Computed values

formula & space group & method & remark & bulk over shear modulus & longitudinal sound speed [km/s] & transverse sound speed [km/s] & mean sound speed [km/s] & Debye temperature [K] & minimum lattice thermal conductivity [W/(m K)] & measured \\
\hline
Sr2RhPd3Sn4 & P-4m2 & DFT (r2SCAN) & metallic, and in good metals electrons carry most of the heat & 3.84 & 3.78 & 1.66 & 1.88 & 197 & 0.49 & - \\
NbNi$_{2}$Rh & Pmmn, No. 59 & DFT (r2SCAN) & metallic, and in good metals electrons carry most of the heat & 2.56 & 6.05 & 3.07 & 3.44 & 437 & 1.2 & - \\
H$_{5}$K$_{4}$O$_{16}$PS$_{3}$ & P1, No. 1 & DFT (r2SCAN) & - & 1.93 & 4.38 & 2.43 & 2.70 & 339 & 0.91 & - \\
In$_{3}$Pd$_{12}$W & P4/mmm, No. 123 & DFT (r2SCAN) & metallic, and in good metals electrons carry most of the heat & 2.62 & 4.68 & 2.35 & 2.64 & 314 & 0.83 & - \\
ordered Zr$_{0.5}$Ti$_{2.5}$N$_{2}$ & C2/m, No. 12 & DFT (r2SCAN) & metallic, and in good metals electrons carry most of the heat & 1.76 & 8.32 & 4.74 & 5.26 & 687 & 1.9 & - \\
V5Ru6Zn & Cmmm & DFT (r2SCAN) & metallic, and in good metals electrons carry most of the heat & 2.33 & 6.45 & 3.37 & 3.78 & 474 & 1.3 & - \\
La4Ni2C5 & Pmm2 & DFT (r2SCAN) & metallic, and in good metals electrons carry most of the heat & 2.12 & 5.11 & 2.75 & 3.07 & 356 & 0.89 & - \\
CuMg$_{5}$O$_{6}$ & C2/m, No. 12 & DFT (r2SCAN) & - & 1.51 & 8.67 & 5.15 & 5.70 & 806 & 2.4 & - \\
pyrite-type N$_{2}$Sn & - & DFT (r2SCAN) & - & 1.34 & 7.54 & 4.61 & 5.09 & 682 & 1.9 & - \\
CN$_{2}$S$_{3}$Sc$_{6}$ & C2/m, No. 12 & DFT (r2SCAN) & metallic, and in good metals electrons carry most of the heat & 1.38 & 8.52 & 5.17 & 5.71 & 696 & 1.8 & - \\
SrCrAsO6 & P312 & r2SCAN+U & - & 2.39 & 6.29 & 3.26 & 3.65 & 468 & 1.3 & - \\
B$_{2}$F$_{8}$Ni & C2/c, No. 15 & r2SCAN+U+rVV10 & - & 1.46 & 3.01 & 1.80 & 1.99 & 262 & 0.72 & - \\
PdSr$_{2}$Zn$_{6}$ & P-3m1, No. 164 & DFT (r2SCAN) & metallic, and in good metals electrons carry most of the heat & 2.68 & 3.58 & 1.79 & 2.00 & 221 & 0.54 & - \\
Ag$_{2}$GeS$_{2}$Te & Imm2, No. 44 & r2SCAN+rVV10 & - & 4.54 & 3.69 & 1.52 & 1.72 & 176 & 0.44 & - \\
Mg$_{14}$SbSn & P-6m2, No. 187 & DFT (r2SCAN) & metallic, and in good metals electrons carry most of the heat & 2.21 & 5.09 & 2.70 & 3.02 & 318 & 0.73 & - \\
As$_{4}$Ba$_{3}$In$_{2}$ & C2/c, No. 15 & r2SCAN+rVV10 & - & 1.92 & 3.60 & 2.00 & 2.22 & 208 & 0.42 & - \\
HPaS$_{5}$Sr$_{2}$ & Cmc2$_{1}$, No. 36 & DFT (r2SCAN) & - & 1.77 & 3.97 & 2.26 & 2.51 & 260 & 0.57 & - \\
YMn2Ge2 & I4/mmm & DFT (r2SCAN) & metallic, and in good metals electrons carry most of the heat & 1.65 & 4.93 & 2.85 & 3.17 & 359 & 0.86 & - \\
Y3Mg4Ag4 & Immm & DFT (r2SCAN) & metallic, and in good metals electrons carry most of the heat & 4.21 & 3.87 & 1.64 & 1.86 & 194 & 0.49 & - \\
Hg$_{3}$Tm & P6$_{3}$/mmc, No. 194 & DFT (r2SCAN) & metallic, and in good metals electrons carry most of the heat & 4.29 & 2.60 & 1.10 & 1.24 & 130 & 0.33 & - \\
TmZnAl & P63/mmc & DFT (r2SCAN) & metallic, and in good metals electrons carry most of the heat & 1.31 & 4.68 & 2.88 & 3.18 & 350 & 0.80 & - \\
LaAgGa & C2/m & DFT (r2SCAN) & metallic, and in good metals electrons carry most of the heat & 2.03 & 3.75 & 2.04 & 2.28 & 235 & 0.53 & - \\
Mn2(HPO3)F2 & Pnma & r2SCAN+U & - & 1.95 & 5.55 & 3.07 & 3.42 & 445 & 1.2 & - \\
weberite-type La$_{3}$O$_{7}$Ta & - & DFT (r2SCAN) & - & 1.99 & 5.95 & 3.26 & 3.64 & 437 & 1.1 & - \\
Ir$_{2}$NbW & P4/mmm, No. 123 & DFT (r2SCAN) & metallic, and in good metals electrons carry most of the heat & 2.06 & 5.39 & 2.93 & 3.27 & 391 & 1.0 & - \\
SrSbS3 & Pnma & DFT (r2SCAN) & metallic, and in good metals electrons carry most of the heat & 1.95 & 4.76 & 2.63 & 2.93 & 305 & 0.68 & - \\
B$_{2}$MnMo & Amm2, No. 38 & DFT (r2SCAN) & metallic, and in good metals electrons carry most of the heat & 1.34 & 8.26 & 5.06 & 5.58 & 783 & 2.3 & - \\
F$_{10}$NbP & P-1, No. 2 & r2SCAN+rVV10 & - & 2.20 & 2.70 & 1.44 & 1.60 & 203 & 0.56 & - \\
ruthenium(III) bromide & Pmmn, No. 59 & r2SCAN+rVV10 & - & 1.92 & 2.48 & 1.37 & 1.53 & 153 & 0.33 & RuBr3 (BiI3-type honeycomb, R-3): Debye temperature 159 K (powder, calorimetric, relaxation calorimetry) \\
N$_{12}$OP$_{6}$Zn$_{4}$ & I-43m, No. 217 & DFT (r2SCAN) & - & 1.85 & 8.46 & 4.74 & 5.28 & 701 & 2.0 & - \\
Al$_{3}$BaCa$_{2}$Ga$_{2}$ & P6$_{3}$/mmc, No. 194 & DFT (r2SCAN) & metallic, and in good metals electrons carry most of the heat & 1.37 & 5.07 & 3.08 & 3.40 & 350 & 0.75 & - \\
Fe$_{4}$NiPt$_{3}$ & C2/m, No. 12 & DFT (r2SCAN) & metallic, and in good metals electrons carry most of the heat & 2.56 & 4.86 & 2.46 & 2.76 & 347 & 0.97 & - \\